Experimentally, NiP2 (C2/c) has a volume of 14.50 Å³/atom (diffraction).
Task: estimate the r2SCAN meta-GGA result for pyrite-type nickel diphosphide.
Answer: volume per atom 13 Å³/atom

Q: What does r2SCAN+U+rVV10 give for TlTi2Br6 in C2/m?
A: The volume per atom is 32 Å³/atom.

Task: estimate the r2SCAN meta-GGA result for Zr2TiAgC in P4/mmm.
Answer: volume per atom 17 Å³/atom

Task: estimate the r2SCAN meta-GGA result for Ti3Ta3Mn6Ge5Si in P-62m.
Answer: volume per atom 15 Å³/atom

Q: What does r2SCAN meta-GGA give for TlO(OH) in Pmn21?
A: The volume per atom is 11 Å³/atom.

Task: estimate the revTPSS result for CeNi6Zn6 in Immm.
Answer: volume per atom 13 Å³/atom

Measurements on Yb8Tl3 (P-1) find a volume of 32.38 Å³/atom (diffraction).
Q: What does r2SCAN meta-GGA give for Yb8Tl3 in P-1?
A: The volume per atom is 30 Å³/atom.

Task: estimate the r2SCAN+rVV10 result for AgSnSb2Te4 in P2/m.
Answer: volume per atom 29 Å³/atom

Task: estimate the r2SCAN meta-GGA result for KH4F5 in I41/a.
Answer: volume per atom 12 Å³/atom

Task: estimate the DFT (PBEsol) result for CaRhAsF in P4/nmm.
Answer: volume per atom 16 Å³/atom

Q: What does r2SCAN+U+rVV10 give for Cs2KCu2Br6 in C2/m?
A: The volume per atom is 36 Å³/atom.

Task: estimate the r2SCAN+U result for Li6Mn2O5F3 in Cc.
Answer: volume per atom 8 Å³/atom

Task: estimate the AM05 result for ordered In0.2Al0.8Sb0.8As0.2 in R3m.
Answer: volume per atom 29 Å³/atom

Experimentally, K3Mo10O30 (C2/m) has a volume of 14.08 Å³/atom (diffraction).
Q: What does rev-vdW-DF2 give for K3Mo10O30 in C2/m?
A: The volume per atom is 14 Å³/atom.

Q: What does r2SCAN meta-GGA give for Na3TmSi2O7 in P63?
A: The volume per atom is 13 Å³/atom.

Q: What does B1WC give for InAl5AsSb5 in P3m1 (P = 6 GPa)?
A: The volume per atom is 26 Å³/atom.

Task: estimate the r2SCAN meta-GGA result for Sc2InN2 in Pmmn.
Answer: volume per atom 14 Å³/atom

Measurements on Sr2ZnMoO6 (I4/m) find a volume of 12.46 Å³/atom (diffraction).
Task: estimate the r2SCAN meta-GGA result for Sr2ZnMoO6 in P21/c.
Answer: volume per atom 12 Å³/atom

Q: What does r2SCAN meta-GGA give for V3NiRu2 in Cmmm?
A: The volume per atom is 13 Å³/atom.

Task: estimate the r2SCAN meta-GGA result for Sr3Mg8Zn in R3m.
Answer: volume per atom 29 Å³/atom

Task: estimate the PET-OMAD-S+D3(BJ) (machine-learned potential) result for ordered AlP0.4As0.2Sb0.4 in I-4m2.
Answer: volume per atom 23 Å³/atom

In experiments on CrB (Cmcm), the volume is 8.55 Å³/atom (diffraction).
Task: estimate the PET-OMAD-S (machine-learned potential) result for CrB (chromium monoboride) in Cmcm.
Answer: volume per atom 8 Å³/atom

Task: estimate the SCAN+rVV10 result for Sr2SnO4 (distrontium stannate) in Cmce (P = 2.5 GPa).
Answer: volume per atom 15 Å³/atom

Q: What does r2SCAN meta-GGA give for SrZn2Al2 in I4/mmm?
A: The volume per atom is 20 Å³/atom.

Q: What does HSE06 hybrid DFT give for VSe2 (vanadium(IV) selenide) in Pbca (remark: doubtful: it relaxed to a cell whose proportions differ from the given one's by over 8%)?
A: The volume per atom is 19 Å³/atom.

Task: estimate the r2SCAN+rVV10 result for α-elemental nitrogen in Pa-3 (P = 3 GPa).
Answer: volume per atom 15 Å³/atom

Experimentally, RbAuCl4 (C2/c) has a volume of 29.33 Å³/atom (diffraction).
Task: estimate the r2SCAN+rVV10 result for RbAuCl4 (rubidium tetrachloroaurate(III)) in C2/c.
Answer: volume per atom 28 Å³/atom

Task: estimate the DFT (PBEsol) result for W3GaC2 in P63/mmc.
Answer: volume per atom 12 Å³/atom

As measured, Ag2SO4 (Fddd) has a volume of 13.40 Å³/atom (diffraction).
Q: What does MACE-MPA-0 (machine-learned potential) give for orthorhombic disilver sulfate?
A: The volume per atom is 15 Å³/atom.

Q: What does PET-OMAD-S (machine-learned potential) give for IrCuZnGa in I-4m2?
A: The volume per atom is 13 Å³/atom.

Q: What does r2SCAN+U give for LaZnFe2O6 in Pm?
A: The volume per atom is 11 Å³/atom.

Task: estimate the MACE-MPA-0 (machine-learned potential) result for Ti3Pd2Ni2P4 in Pm.
Answer: volume per atom 14 Å³/atom